Calculated properties

Al2MnMo (No. 99)
functional: DFT (r2SCAN)
bulk modulus: 161 GPa

tetragonal S2Si
functional: WC
bulk modulus: 28 GPa

KS5Y3 (No. 63)
functional: r2SCAN+rVV10
bulk modulus: 57 GPa

MoNb4Sb4 (No. 87)
functional: DFT (r2SCAN)
bulk modulus: 93 GPa

Zn3Ga2Cr12S24 (I-4m2)
functional: DFT (r2SCAN)
bulk modulus: 86 GPa

MgRhSc (No. 107)
functional: optPBE-vdW
bulk modulus: 73 GPa

VFe4Co (P3m1)
functional: DFT (r2SCAN)
bulk modulus: 167 GPa

Ga2Sn2Zn (No. 127)
functional: DFT (r2SCAN)
bulk modulus: 54 GPa

OTi4 (No. 47)
functional: DFT (r2SCAN)
bulk modulus: 145 GPa

Al2Mg4Te7 (No. 5)
functional: DFT (r2SCAN)
bulk modulus: 31 GPa

Mg3TiZr12 (No. 123)
functional: DFT (r2SCAN)
bulk modulus: 84 GPa

PdRuSc2 (No. 123)
functional: DFT (r2SCAN)
bulk modulus: 137 GPa

MgSe2Zn (No. 26)
functional: r2SCAN+rVV10
bulk modulus: 58 GPa

PrPt (Pnma)
functional: DFT (r2SCAN)
bulk modulus: 98 GPa

BiIn2P (No. 122)
functional: PET-OMAD-S (machine-learned potential)
bulk modulus: 46 GPa

BiInO3 (I4/m)
functional: DFT (r2SCAN)
bulk modulus: 44 GPa

BaGeSi3O9 (P-6c2)
functional: r2SCAN+rVV10
bulk modulus: 139 GPa

SSe2Y2 (No. 63)
functional: DFT (r2SCAN)
bulk modulus: 74 GPa

IrSi (No. 194)
functional: optB88-vdW
bulk modulus: 212 GPa

GeNiSr (No. 198)
functional: DFT (r2SCAN)
bulk modulus: 70 GPa

BaGdS2 (No. 166)
functional: PET-OMat-S (machine-learned potential)
bulk modulus: 57 GPa

N2ScY (No. 12)
functional: PET-MAD-S 1.6 (machine-learned potential)
bulk modulus: 161 GPa

Mg3P2 (No. 206)
functional: DFT (r2SCAN)
bulk modulus: 62 GPa

AlLaNi4 (No. 65)
functional: DFT (r2SCAN)
bulk modulus: 135 GPa
measured: AlLaNi4 (alloy, P6/mmm): bulk modulus = 126.6 GPa (ultrasound)

Pt12Si5 (No. 85)
functional: DFT (r2SCAN)
bulk modulus: 219 GPa

CdHgTe2 (No. 122)
functional: r2SCAN+rVV10
bulk modulus: 43 GPa

NiTa3 (No. 223)
functional: EAM (force field)
bulk modulus: 139 GPa

Co2PdZn2 (No. 139)
functional: DFT-PBEsol
bulk modulus: 173 GPa

NaSe2Tl (No. 166)
functional: DFT-PBEsol
bulk modulus: 37 GPa

Ni2MnTe3 (P63/mmc)
functional: DFT (r2SCAN)
bulk modulus: 62 GPa

Pb6CdS7 (I4/mmm)
functional: DFT-PBEsol
bulk modulus: 56 GPa

CoFe3(PO4)4 (Pm)
functional: r2SCAN+U
bulk modulus: 61 GPa